Measured properties

Sc2SO2 (P63/mmc, Z = 2, diffraction) by measurement -> unit-cell volume 134.3 Å³
BaV2Zn3H2O10 (R-3m, hexagonal axes, 54 atoms per cell, 293 K, diffraction) by measurement -> unit-cell volume 648.5 Å³